monoclinic Ca2La (C2/m) / DFT (r2SCAN) / calculated band gap: 0.0 eV
monoclinic F6Fe2Sr (C2/m) / r²SCAN+U / energy above hull (E_hull): 41 meV atom⁻¹ / mass density: 3.91 g cm⁻³
Ta3Ga2C (P4132) / DFT (r2SCAN) / volume-normalised absorption cross-section of a small spherical particle in water over 400–700 nm: 12 μm²/μm³ / volume-normalised absorption cross-section of a small spherical particle in water over 700–1350 nm: 3.8 μm²/μm³
tetragonal Pd4Y (I4/m) / DFT (r2SCAN) / incompressibility: 139 GPa
rhombohedral SrSnO3 (strontium tin oxide) (R-3c), holes in the valence band / r²SCAN with spin–orbit coupling / (PF/τ)_max (300 K): 23 ×10¹⁰ W/(m K² s) / (PF/τ)_max (600 K): 47 ×10¹⁰ W/(m K² s) / (PF/τ)_max (900 K): 56 ×10¹⁰ W/(m K² s)
Mg2Sn2As3P (C2) / r²SCAN+rVV10 / incompressibility: 57 GPa
Sr2Zn4GaSnGe2 (Amm2) / r²SCAN+SOC / density of states N(E) averaged over approximately EF ± 0.2 eV: 0.190 states/eV per atom
tetragonal Bi2O2Se (bismuth oxyselenide) (I4/mmm) / DFT (r2SCAN) / DOS effective mass md* of the conduction band: 0.21 m_e / effective density of states in the conduction band at 300 K: 2.5e+18 cm⁻³ / splitting between the lowest and second-lowest conduction bands: 3.46 eV / hole eff. mass: 0.64 m_e / effective hole mass for density of states calculations: 3.5 m_e / effective valence band density of states (300 K): 1.7e+20 cm⁻³ [measured: hole mass 0.3 m_e (single crystal, transverse, ARPES)]
monoclinic Cu2Na2S4Zr (C2/m), sulfur vacancy (VS), Wyck. 4i, x/a = 0.2, y/b = 0, z/c = 0.2 / hybrid DFT (HSE06) (remark: further charges may be stable) / trap level Et − Ev (2+/0): 0.67 eV / trap depth Ec − Et (2+/0): 0.06 eV
orthorhombic CsNO3 (caesium nitrate) (Pmmn), under biaxial strain of +2% in the (100) plane, other dimensions fixed / DFT-PBEsol / static relative permittivity: 8 [measured: unstrained CsNO3 (phase not stated): static permittivity 8.3 (single crystal, along c, 298 K, at 500 kHz)]
orthorhombic La3Rh4Zn4 (Immm) / DFT (r2SCAN) (remark: metallic, and in good metals electrons carry most of the heat) / K/G: 4.61 / compressional wave velocity: 3.91 km s⁻¹ / transverse acoustic velocity: 1.60 km s⁻¹ / mean sound velocity vm: 1.81 km s⁻¹ / Debye temperature: 201 K / minimum lattice thermal conductivity: 0.55 W m-1 K-1
rhombohedral AlGaN2 (R3m), pressure: 6 GPa / DFT-PBEsol / average volume per atom: 11 Å3/atom
beta-rhenium(IV) chloride, (011) face, terminated by Cl over Cl, Cl and Cl, from the bulk band edges / r²SCAN+rVV10 / E_vac − E_VBM: 6.8 eV
tetragonal Cd4Co (I4/m), +0.75% biaxial strain parallel to (001) / DFT (r2SCAN) / lowest zone-center optical phonon frequency (negative if imaginary): 28.80 cm^-1
Hf16Ni31CdAl16 (I-43m) / DFT-PBEsol / enthalpy of formation: -0.6 eV/atom
cubic IrScZnZr (F-43m) / DFT (r2SCAN) / ε″ (interband, 0.5 eV): 52 / ε″ (interband, 0.75 eV): 44 / ε″ (interband, 1 eV): 33 / ε″ (interband, 1.25 eV): 34 / ε″ (interband, 1.5 eV): 27 / ε″ (interband, 2 eV): 11
hexagonal Nb2Si (P-62m) / DFT (r2SCAN) / real part ε1 of the complex permittivity for 633 nm light: 8.6 / imaginary part of the dielectric function at 633 nm: 31
tetragonal LuScSe4 (P4mm), 1/1 superlattice / hybrid DFT (HSE06) (remark: doubtful: it includes the strain energy of another functional's geometry) / enthalpy of formation: -1.5 eV/atom
K2IrBr6 (Fm-3m) / DFT (r2SCAN) / magnon bandwidth W: 147 meV
GaInO3 II / DFT (r2SCAN) / K/G: 2.38 / compressional wave velocity: 6.78 km s⁻¹ / transverse acoustic velocity: 3.52 km s⁻¹ / mean sound velocity vm: 3.94 km s⁻¹ / Debye temperature: 519 K / minimum lattice thermal conductivity: 1.5 W m-1 K-1
hexagonal AlNi5 (P-62m) / EAM (force field) (remark: without LO-TO splitting) / highest Γ-point phonon frequency: 359 cm^-1
orthorhombic AlInN2 (Pmc2_1) / DFT (r2SCAN) / me*: 0.21 m_e
orthorhombic bismuth orthovanadate, oxygen-site chlorine (Cl_O), on the 8d position, fractional coordinates 0.15, 0.31, 0.04 / r²SCAN with HSE06 band edges (remark: further charges may be stable) / number of unpaired electrons in the +1 charge state: 0.00 / number of unpaired electrons in the 0 charge state: 1
trigonal CaCoF6Zn (P-31c) / r²SCAN+U / energy above hull (E_hull): 22 meV atom⁻¹ / mass density: 3.95 g cm⁻³